{"formula": "Nb3Ir (A15, Pm-3n, 8 atoms per cell)", "source": "experimental", "volume of the unit cell": "135.2 Å³, or 16.91 Å³ per atom"}
{"formula": "FeN (P63/mmc, Z = 2, diffraction)", "source": "experimental", "volume of the unit cell": "29.15 Å³, or 7.29 Å³ per atom"}
{"formula": "USb2 (P4/nmm, 6 atoms per cell, diffraction)", "source": "experimental", "volume of the unit cell": "159.5 Å³, or 26.59 Å³ per atom"}
{"formula": "YbAg (Pm-3m, 2 atoms per cell, diffraction)", "source": "experimental", "volume of the unit cell": "49.78 Å³, or 24.89 Å³ per atom"}
{"formula": "Ge2Sb2Te5 (stable trigonal, P-3m1, 9 atoms per cell, electron diffraction)", "source": "experimental", "volume of the unit cell": "262.8 Å³, or 29.20 Å³ per atom"}
{"formula": "Li2MoO4 (R-3, hexagonal axes, Z = 18)", "source": "experimental", "volume of the unit cell": "1707 Å³, or 13.55 Å³ per atom"}
{"formula": "AlC2H6TeBr3 (Pbcm, 52 atoms per cell, 100 K, diffraction)", "source": "experimental", "volume of the unit cell": "943 Å³, or 18.13 Å³ per atom"}
{"formula": "Al3P3H9C5N2O12F (P-1, Z = 2, 150 K, diffraction)", "source": "experimental", "volume of the unit cell": "757.1 Å³, or 10.82 Å³ per atom"}